First-principles data

NaCa$_2$BiCl$_8$ in No. 10 | hybrid DFT (HSE06) | theoretical band gap E$_g$ 4.64 eV
CsLi$_2$P in No. 166 | DFT (LDA) | theoretical band gap E$_g$ 0.38 eV
SnSeS in No. 24, 1 + 1 superlattice | TASK | theoretical band gap E$_g$ 2.86 eV [observed: SnSeS (alloy, P-3m1): band gap 1.59 eV (nanostructure, diffuse reflectance)]
SrMg$_2$PAs in No. 156, on the lattice of CaMg2PAs | evGW0@r2SCAN | theoretical band gap E$_g$ 2.18 eV
Cs$_2$Li$_2$SiS$_4$ in No. 2 | hybrid DFT (HSE06) | theoretical band gap E$_g$ 4.30 eV
SnCu$_2$SeS$_2$ in No. 12 | HISS | theoretical band gap E$_g$ 0.00 eV
V$_5$Pd in No. 123 | DFT (r2SCAN) | theoretical band gap E$_g$ 0.00 eV
USbAs in No. 129 | hybrid DFT (HSE06) | theoretical band gap E$_g$ 0.00 eV
Li2PtO3 in C2/m, +2.25% uniaxial strain along [100] | HLE16 | theoretical band gap E$_g$ 2.00 eV [observed: unstrained Li2PtO3 (C2/m): band gap 2.3 eV (UV-visible reflectance)]
GaAl$_2$PSb$_2$ in No. 44 | DD-PBE0 | theoretical band gap E$_g$ 0.92 eV
Ga4Al3NAs6 in R3m | hybrid DFT (HSE06) | theoretical band gap E$_g$ 0.34 eV
La$_3$PdGa$_{10}$ in No. 47 | DFT (r2SCAN) | theoretical band gap E$_g$ 0.00 eV
ReSeS in P-1 | hybrid DFT (HSE06) | theoretical band gap E$_g$ 1.79 eV [observed: ReSeS (alloy, P-1): optical gap 1.39 eV (exciton peak in optical absorption)]
As$_4$Se$_3$S$_3$ in No. 11 | DD-r2SCANH with spin-orbit coupling | theoretical band gap E$_g$ 1.19 eV [observed: As4Se3S3 (amorphous): optical gap 2.0 eV]
C$_{10}$H$_{16}$Ag$_2$I$_4$N$_4$ in No. 2 | hybrid DFT (HSE06) | theoretical band gap E$_g$ 3.79 eV
Ca$_2$AuPd in No. 225 | hybrid DFT (HSE06) | theoretical band gap E$_g$ 0.00 eV